{"compound": "BaRb4As2Se", "space_group": "I4/mcm, #140", "method": "an optimally tuned hybrid with spin-orbit coupling", "calculated bandgap energy [eV]": 1.5}
{"compound": "ordered ZnS0.5Se0.5", "space_group": "P-4m2, #115", "system": "-3% biaxial strain in the (001) plane, other dimensions held", "method": "r²SCANh", "calculated bandgap energy [eV]": 3.1}
{"compound": "ZrLuTlF10", "space_group": "P21, #4", "method": "hybrid DFT (HSE06)", "calculated bandgap energy [eV]": 5.3}
{"compound": "Mo3CsS6", "space_group": "P-62m, #189", "method": "hybrid DFT (HSE06)", "calculated bandgap energy [eV]": 0.0}
{"compound": "Bi2Ac2BaS", "space_group": "P-3m1, #164", "method": "hybrid DFT (HSE06)", "calculated bandgap energy [eV]": 0.0}
{"compound": "zinc-blende aluminum arsenide", "space_group": "F-43m, #216", "system": "at 2 GPa", "expt.": "AlAs (F-43m) at ambient pressure: band gap 2.2 eV (298 K)", "method": "WC", "calculated bandgap energy [eV]": 1.3}
{"compound": "ferroelectric strontium bismuth tantalate", "expt.": "band gap 3.94 eV (photoconductivity)", "method": "hybrid DFT (HSE06)", "calculated bandgap energy [eV]": 3.8}
{"compound": "ScLiCs2I6", "space_group": "Fm-3m, #225", "method": "an optimally tuned hybrid with spin-orbit coupling", "calculated bandgap energy [eV]": 4.4}
{"compound": "beta-strontium bromide", "method": "GW (G0W0@LDA)", "calculated bandgap energy [eV]": 6.1}
{"compound": "lithium zinc thiophosphate", "space_group": "I-4, #82", "expt.": "optical gap 3.38 eV (at an unstated temperature)", "method": "r²SCANh", "calculated bandgap energy [eV]": 3.8}
{"compound": "Sn2Zr2S7Se", "space_group": "P3m1, #156", "system": "at 2 GPa", "method": "HSE06@PBE", "calculated bandgap energy [eV]": 1.2}
{"compound": "InAg3Se2I2", "space_group": "P-4m2, #115", "method": "hybrid DFT (HSE06)", "calculated bandgap energy [eV]": 1.1}
{"compound": "Os2Sr2O7", "space_group": "Imm2, #44", "method": "DFT (r2SCAN)", "calculated bandgap energy [eV]": 0.2}
{"compound": "Ge2SbScTe5", "space_group": "P3m1, #156", "system": "+2% uniaxial strain along [1-100]", "method": "hybrid DFT (HSE06)", "calculated bandgap energy [eV]": 0.6}
{"compound": "Hf3Te2S2Cl4", "space_group": "P2, #3", "method": "HSEsol", "calculated bandgap energy [eV]": 0.7}
{"compound": "ThCuNS", "space_group": "P4/nmm, #129", "method": "hybrid DFT (HSE06)", "calculated bandgap energy [eV]": 2.4}
{"compound": "BeZnS2", "space_group": "P3m1", "method": "HSE06@PBE", "calculated bandgap energy [eV]": 4.2}
{"compound": "double perovskite YNaCs2Br6", "method": "DFT (r2SCAN)", "calculated bandgap energy [eV]": 4.7}
{"compound": "ZrIn2Br3Cl3", "space_group": "R3, #146", "method": "hybrid DFT (HSE06)", "calculated bandgap energy [eV]": 3.1}
{"compound": "Hg2Ge2O5", "space_group": "C2, #5", "method": "DD-r²SCANH with spin-orbit coupling", "calculated bandgap energy [eV]": 5.3}
{"compound": "PtLa4O5", "space_group": "P-3m1, #164", "method": "hybrid DFT (HSE06)", "calculated bandgap energy [eV]": 2.3}
{"compound": "Al2Ba3N4", "space_group": "Pnna, #52", "method": "G0W0 with spin-orbit coupling", "calculated bandgap energy [eV]": 2.8}
{"compound": "LiH", "space_group": "Fm-3m", "method": "MS2", "calculated bandgap energy [eV]": 3.5}
{"compound": "Pt", "space_group": "Fm-3m", "system": "at 10 GPa", "expt.": "Pt (Fm-3m) at ambient pressure: band gap 0 eV (a metal, no gap)", "method": "DFT (PBE)", "calculated bandgap energy [eV]": 0.0}
{"compound": "tetragonal antiperovskite lithium hydroxide chloride", "method": "r²SCAN+D4", "calculated bandgap energy [eV]": 6.1}
{"compound": "TaSiSb", "space_group": "P4/nmm", "method": "DFT (r2SCAN)", "calculated bandgap energy [eV]": 0.0}
{"compound": "yttrium thiophosphate", "space_group": "I-4, #82", "method": "DFT (r2SCAN)", "calculated bandgap energy [eV]": 2.2}
{"compound": "VNaN2", "space_group": "I-42d, #122", "method": "hybrid DFT (HSE06)", "calculated bandgap energy [eV]": 2.4}
{"compound": "Sr2PBr", "space_group": "R-3m, #166", "method": "GLLB-SC", "calculated bandgap energy [eV]": 3.3}
{"compound": "PtPd3Cs2Sb4", "space_group": "P2, #3", "method": "r²SCAN+rVV10", "calculated bandgap energy [eV]": 0.0}
{"compound": "ordered Mg0.75Zn0.25O", "space_group": "I4/mmm, #139", "method": "PBE0@PBE", "calculated bandgap energy [eV]": 5.2}
{"compound": "Sn2Cs2O3", "space_group": "I213, #199", "method": "hybrid DFT (HSE06)", "calculated bandgap energy [eV]": 2.1}